TlAgSe (Pnma) | DFT (r2SCAN) (remark: without LO-TO splitting) | highest-frequency Γ mode without LO–TO splitting: 155 1/cm
K2SiAsP (Ima2) | DFT (r2SCAN) | calculated min. direct gap: 1.851 eV
ZnSr2N2 (I4/mmm) | DFT (r2SCAN) | root mean square atomic displacement (Sr, ∥ c, 298 K): 0.086 Å | rms vibrational amplitude of strontium in a direction perpendicular to c at 298 K: 0.086 Å | root mean square atomic displacement (Zn, ∥ c, 298 K): 0.080 Å | rms vibrational amplitude of zinc in a direction perpendicular to c at 298 K: 0.094 Å | root mean square atomic displacement (N, ∥ c, 298 K): 0.087 Å | rms vibrational amplitude of nitrogen in a direction perpendicular to c at 298 K: 0.101 Å
Pd2ScCa (Fm-3m) | DFT (r2SCAN) | V/N: 19.4 Å3/atom
ZnMg2S3 (Cmc21), temperature: 600, bands: hse06, carriers: holes, doping: 19 | AMSET without the carriers' screening of phonons (r²SCAN's bands fitted to HSE06's, with spin-orbit coupling) | Seebeck coefficient calculated with AMSET at 600 K and a hole concentration of 10¹⁹ cm⁻³: 494 μV K⁻¹ | AMSET power factor S²σ at optimal hole doping at 600 K: 7.3 μW/(cm K²) | doping-optimised p-type AMSET power factor along the most favourable axis at 600 K: 8.7 μW/(cm K²) | thermoelectric power factor (PF) anisotropy ratio, best/worst axis, with hole doping optimized for the best axis (AMSET, T = 600 K): 1.3 | ZT_max (p-type, T = 600 K, κ_ph assumed): 0.32
CoB2S4O16 (P21/c) | r²SCAN+U | E_f: -1.68 eV per atom
TaBaF7 (Pa-3), titanium-for-tantalum substitution, defect formation energy minimized over growth conditions | r²SCAN with HSE06 band edges (remark: further charges may be stable) | defect formation energy at the valence band maximum (q = 0): 1.85 eV | defect formation energy at the valence band maximum (q = -1): 4.20 eV | defect formation energy at the valence band maximum (q = -2): 11.57 eV
P-4m2 AlInAs2(001) [zincblende (100)] on I-42d ZnSnP2(100), fit 3 | r²SCAN+rVV10 with dielectric-dependent hybrid r²SCAN band edges (remark: not checked against measurements) | VBO (AlInAs2 relative to ZnSnP2): 0.07 eV | CBO (AlInAs2 relative to ZnSnP2): -0.12 eV
AlPd8Ge2 (Immm) | DFT (r2SCAN) | average Pd Bader charge: -0.35 e | average Al Bader charge: 1.84 e | average Ge Bader charge: 0.48 e
interface of In0.125Al0.125Ga0.75As0.4375Sb0.5625 with Al0.3125Ga0.6875As0.8125Sb0.1875, strained to InP (001) | HSE06 + SOC | CBO (Al0.3125Ga0.6875As0.8125Sb0.1875 relative to In0.125Al0.125Ga0.75As0.4375Sb0.5625): -0.021 eV | VBO (In0.125Al0.125Ga0.75As0.4375Sb0.5625 relative to Al0.3125Ga0.6875As0.8125Sb0.1875): 0.328 eV | calculated bandgap of In0.125Al0.125Ga0.75As0.4375Sb0.5625: 0.769 eV | calculated bandgap of Al0.3125Ga0.6875As0.8125Sb0.1875: 1.075 eV
Na2TiGeO5 (P4/nmm), electrons | r²SCAN + SOC | S (300 K, doping 1e+18 cm⁻³): -738 μV K⁻¹ | S (300 K, doping 1e+19 cm⁻³): -540 μV K⁻¹ | S (300 K, doping 1e+20 cm⁻³): -344 μV K⁻¹ | S (300 K, doping 1e+21 cm⁻³): -160 μV K⁻¹
Pnma TiSi(110) on P63/mmc MgMoN2(0001) | r²SCAN+rVV10 | smallest cross-interface atomic separation: 2.44 Å | interfacial dipole energy: 0.68 eV
alpha-Ti (P63/mmc), -0.5% uniaxial strain along [11-20] | TM | V/N: 17.1 Å3/atom; vs measured: unstrained Ti (P63/mmc): volume = 17.66 Å³/atom (diffraction)
Pd2Sr3Sb3 (Cmcm) | r²SCAN+rVV10 | E_f: -1.03 eV per atom
AlCsTe2 (Immm) | hybrid DFT (HSE06) | cell parameter a: 6.571 Å | length of lattice vector b: 8.094 Å | lattice constant c: 13.23 Å | D_calc: 3.920 g cm⁻³ | average nearest-neighbor distance ⟨d_NN⟩: 2.927 Å | minimum first-shell coordination distance d_min of Cs: 3.858 Å
carbon dioxide (CO2) (Pbcn), under 4 GPa | HSE06+D3 | V/N: 12.0 Å3/atom; vs measured: CO2 (Pa-3) at ambient pressure: volume = 14.82 Å³/atom (150 K, diffraction)